[HSE06 hybrid DFT] BaLaCu₂O₄ (No. 51): mean atomic volume = 15.6 Å3/atom
[r2SCAN meta-GGA] ScRhSb (No. 216): mean atomic volume = 20.7 Å3/atom
[r2SCAN meta-GGA] HfSiSe (No. 129): mean atomic volume = 19.2 Å3/atom [measured: volume 18.27 Å³/atom (diffraction)]
[DFT (PBEsol)] La₁₂PdAuIn₄ (No. 189): mean atomic volume = 30.1 Å3/atom
[vdW-DF-cx] Mg₂Ge₂PAs₃ (No. 5): mean atomic volume = 24.7 Å3/atom
[r2SCAN meta-GGA] Na₆InSn₂ (No. 166): mean atomic volume = 29.7 Å3/atom
[r2SCAN meta-GGA] Y₅ScAu₆ (No. 71): mean atomic volume = 22.4 Å3/atom
[PBEsol+D3(BJ)] Cs₃KRb₂S₆ (No. 44): mean atomic volume = 35.3 Å3/atom
[HISS] Gd₄PtHg₂Ga (No. 47), -0.75% uniaxial strain along [010]: mean atomic volume = 24.6 Å3/atom
[r2SCAN meta-GGA] Rh2Cu2Zn3 (R-3m): mean atomic volume = 12.9 Å3/atom
[r2SCAN meta-GGA] AgVMoTeO₈ (No. 5): mean atomic volume = 13.5 Å3/atom
[r2SCAN meta-GGA] Zr6ON (P-31c): mean atomic volume = 18.1 Å3/atom